Computed values

MgCo (Fd-3m)
functional: r²SCAN
volume: 15.2 Å3/atom
experiment: volume 15.57 Å³/atom (diffraction)

GeNb9O9Br20F (Cm)
functional: r²SCAN
volume: 24.7 Å3/atom

Hg5ZnS2Te4 (P3m1)
functional: AM05
volume: 29.9 Å3/atom

CrFePt6 (P4/mmm), 1:1 superlattice
functional: PET-OMat-S (machine-learned potential)
volume: 14.9 Å3/atom

Pd2Ge0.762As0.238 (P-62m), random alloy
functional: r²SCAN
volume: 15.1 Å3/atom

PdRh3Se8 (C2/m)
functional: r2SCAN+rVV10
volume: 19.5 Å3/atom

Al2TeS (P4/mmm)
functional: PBEsol
volume: 21.0 Å3/atom

ScAl3C3 (P63/mmc)
functional: PBEsol
volume: 11.5 Å3/atom
experiment: volume 11.68 Å³/atom (diffraction)

La3RuPb (Pm-3m)
functional: vdW-DF-cx
volume: 31.9 Å3/atom

Cd5OTe4 (I-4m2), uniaxial strain ε = -3.6% along [001]
functional: SevenNet-0+D3(BJ) (machine-learned potential)
remark: doubtful: it relaxed to a cell whose proportions differ from the given one's by over 8%
volume: 29.9 Å3/atom

Tl3P11 (Cm)
functional: r2SCAN+rVV10
volume: 24.0 Å3/atom

Zn3WN4 (Pnma)
functional: HSE06
volume: 12.7 Å3/atom